Calculated properties

KV4O10 [Cmcm] | B3LYP | a-axis lattice constant 3.622 Å | cell length b 11.521 Å | unit cell dimension c 20.263 Å; vs measured: a = 3.678, b = 11.612, c = 18.633 Å (diffraction, on the paper's own axes)
spinel MnSc<sub>2</sub>Se<sub>4</sub>, T = 300 K | r2SCAN meta-GGA | phonon frequency at 50% of cumulative κ<sub>lat</sub> (grain size 100 nm) 50 cm⁻¹ | phonon frequency at 90% of cumulative κ<sub>lat</sub> (grain size 100 nm) 150 cm⁻¹
Rb4Ag3O2 [P321], wavelength: 633, thickness: 10 | r2SCAN+rVV10 | reflectance difference between polarizations at 633 nm 76 points
orthorhombic YPdAl<sub>2</sub> [Cmcm, No. 63] | r2SCAN meta-GGA (remark: metallic, and in good metals electrons carry most of the heat) | electronic thermal conductivity κ<sub>e</sub> at room temperature estimated using the Wiedemann-Franz law 27 W/mK | K/μ 1.82 | longitudinal wave speed c<sub>L</sub> 5.49 km s⁻¹ | S-wave velocity V<sub>S</sub> 3.10 km s⁻¹ | Debye velocity 3.44 km s⁻¹ | Debye temperature 384 K | minimum phonon thermal conductivity 0.91 W/mK
β-SiB<sub>3</sub> | r2SCAN meta-GGA | mass density 2.47 g/cm^3 | energy relative to competing phases -43 meV atom⁻¹ | atomisation energy per atom 5.85 eV/atom; vs measured: density = 2.52 g/cm³ (orthorhombic)
Fm-3m NdTe(100) on P21/c La2SiO5(010) | r2SCAN+rVV10 (remark: this method failed a lab check: work of separation) | ideal work of separation (W<sub>sep</sub>) 0.68 J m-2
orthorhombic Rb<sub>2</sub>CrSe<sub>3</sub> [Cmcm, No. 63] | r2SCAN+rVV10 | computed band gap in the semiconducting spin channel 1.60 eV
VCrW [I4mm] | HSE06 hybrid DFT | average DOS within approximately ±0.2 eV of the Fermi level 0.365 states/eV per atom | mean Fermi speed 6.884 10⁵ m/s | Voigt–Reuss–Hill shear modulus 120.3 GPa | VRH-averaged elastic modulus E 315.0 GPa | elastic stiffness c11 504.5 GPa | elastic stiffness c12 160.2 GPa
orthorhombic Ac<sub>2</sub>Fe<sub>3</sub>Si<sub>4</sub> [Cmcm, No. 63] | r2SCAN meta-GGA | mass density 7.07 g/cm^3 | energy relative to competing phases 32 meV atom⁻¹ | atomisation energy per atom 4.83 eV/atom | density of states at the Fermi level 0.49 per eV per atom
tetragonal Ba<sub>4</sub>Zr<sub>3</sub>TiO<sub>12</sub> [P4/mmm, No. 123] | HSE06 hybrid DFT | mass density 6.20 g/cm^3 | energy relative to competing phases 13 meV atom⁻¹
orthorhombic MnAl<sub>6</sub> [Cmcm, No. 63], bismuth at the aluminum position (site 2 of 3), 1-in-24 replacement | HSE06 hybrid DFT | average DOS within approximately ±0.4 eV of the Fermi level 0.230 states/eV per atom
monoclinic Cs<sub>2</sub>Ag<sub>2</sub>ZrSe<sub>2</sub>S<sub>2</sub> [C2, No. 5] | HSE06 hybrid DFT | computed E<sub>g</sub>^dir 3.35 eV | computed band gap including spin-orbit coupling 2.87 eV